Simulation summary

According to r2SCAN, quasi-harmonic to first order, at constant pressure, ZnBeSi2O6 in C222 has a constant-pressure heat capacity Cp at 300 K computed with the r2SCAN functional of 157 J/(mol K). As measured, CZr (Fm-3m) has a heat capacity of 37.9 J/(mol K) (298 K). According to r2SCAN, quasi-harmonic to first order, at constant pressure, rocksalt CZr in Fm3̄m, cubic has a constant-pressure heat capacity Cp at 300 K computed with the r2SCAN functional of 38.4 J/(mol K). According to r2SCAN, quasi-harmonic to first order, at constant pressure, with the electrons' part, if any, F₃KOTe in P4₂/n, tetragonal has a constant-pressure heat capacity Cp at 300 K computed with the r2SCAN functional of 132.6 J/(mol K). According to r2SCAN, quasi-harmonic to first order, at constant pressure, with the electrons' part, if any, inverse Heusler CoFe₂Si has a constant-pressure heat capacity Cp at 300 K computed with the r2SCAN functional of 90.8 J/(mol K). At the r2SCAN, quasi-harmonic to first order, at constant pressure, with the electrons' part, if any level, Er₃NiSi₃ in C2/m, monoclinic shows a constant-pressure heat capacity Cp at 300 K computed with the r2SCAN functional of 165.9 J/(mol K). According to r2SCAN, quasi-harmonic to first order, at constant pressure, with the electrons' part, if any, Eu₃MgO₈Si₂ in C2/c, monoclinic has a constant-pressure heat capacity Cp at 300 K computed with the r2SCAN functional of 265 J/(mol K). According to r2SCAN, quasi-harmonic to first order, at constant pressure, AuH₃Mg₃Ni₂ in Pmmm, orthorhombic has a constant-pressure heat capacity Cp at 300 K computed with the r2SCAN functional of 174.6 J/(mol K). At the r2SCAN+rVV10, quasi-harmonic to first order, at constant pressure level, AuKLu₂O₄ in P3̄m1, trigonal shows a constant-pressure heat capacity Cp at 300 K computed with the r2SCAN functional of 169.6 J/(mol K). At the r2SCAN, quasi-harmonic to first order, at constant pressure, with the electrons' part, if any level, Y3Cu3Sb4 in I-43d shows a constant-pressure heat capacity Cp at 300 K computed with the r2SCAN functional of 246 J/(mol K). Experiment gives NdO4Ta (C2/c) a heat capacity of 121.4 J/(mol K) (powder, 298.15 K, adiabatic calorimetry). According to r2SCAN, quasi-harmonic to first order, at constant pressure, with the electrons' part, if any, fergusonite-type NdO₄Ta has a constant-pressure heat capacity Cp at 300 K computed with the r2SCAN functional of 116.4 J/(mol K). According to r2SCAN+rVV10, quasi-harmonic to first order, at constant pressure, with the electrons' part, if any, KNaTe in P4/nmm, tetragonal has a constant-pressure heat capacity Cp at 300 K computed with the r2SCAN functional of 75.6 J/(mol K). According to r2SCAN, quasi-harmonic to first order, at constant pressure, Au₂CaGe₂La in P3̄m1, trigonal has a constant-pressure heat capacity Cp at 300 K computed with the r2SCAN functional of 148.8 J/(mol K). At the r2SCAN, quasi-harmonic to first order, at constant pressure, with the electrons' part, if any level, BeSiZr in I4₁md, tetragonal shows a constant-pressure heat capacity Cp at 300 K computed with the r2SCAN functional of 58.8 J/(mol K). At the r2SCAN, quasi-harmonic to first order, at constant pressure, with the electrons' part, if any level, orthorhombic Ag₃Sn shows a constant-pressure heat capacity Cp at 300 K computed with the r2SCAN functional of 104.8 J/(mol K). At the r2SCAN+rVV10, quasi-harmonic to first order, at constant pressure, with the electrons' part, if any level, LiAgTe in P4/nmm shows a constant-pressure heat capacity Cp at 300 K computed with the r2SCAN functional of 76.8 J/(mol K). Experimentally, AlO4Ta (C2/m) has a heat capacity of 97.08 J/(mol K) (polycrystal, 273 K, DSC). According to r2SCAN, quasi-harmonic to first order, at constant pressure, with the electrons' part, if any, AlO₄Ta in C2/m, monoclinic has a constant-pressure heat capacity Cp at 300 K computed with the r2SCAN functional of 105.6 J/(mol K). According to r2SCAN, quasi-harmonic to first order, at constant pressure, with the electrons' part, if any, BaCu₂SSe in I4mm, tetragonal has a constant-pressure heat capacity Cp at 300 K computed with the r2SCAN functional of 127.0 J/(mol K). At the r2SCAN, quasi-harmonic to first order, at constant pressure, with the electrons' part, if any level, FHLi₂ in R3̄m, rhombohedral shows a constant-pressure heat capacity Cp at 300 K computed with the r2SCAN functional of 72.0 J/(mol K). At the r2SCAN, quasi-harmonic to first order, at constant pressure, with the electrons' part, if any level, DyOsB2 in Pnma shows a constant-pressure heat capacity Cp at 300 K computed with the r2SCAN functional of 79.2 J/(mol K). According to r2SCAN, quasi-harmonic to first order, at constant pressure, BNNb₂ in Cmcm, orthorhombic has a constant-pressure heat capacity Cp at 300 K computed with the r2SCAN functional of 76.8 J/(mol K). According to r2SCAN, quasi-harmonic to first order, at constant pressure, with the electrons' part, if any, CrHo₂O₆ in C2/c, monoclinic has a constant-pressure heat capacity Cp at 300 K computed with the r2SCAN functional of 174.6 J/(mol K). According to r2SCAN+rVV10, quasi-harmonic to first order, at constant pressure, Ba₃LiRh in P6₃/mmc, hexagonal has a constant-pressure heat capacity Cp at 300 K computed with the r2SCAN functional of 127.5 J/(mol K). At the r2SCAN, quasi-harmonic to first order, at constant pressure, with the electrons' part, if any level, PtAlGe in F-43m shows a constant-pressure heat capacity Cp at 300 K computed with the r2SCAN functional of 71.4 J/(mol K). At the r2SCAN, quasi-harmonic to first order, at constant pressure, with the electrons' part, if any level, CoFeGaSi in F4̄3m, cubic shows a constant-pressure heat capacity Cp at 300 K computed with the r2SCAN functional of 92.8 J/(mol K).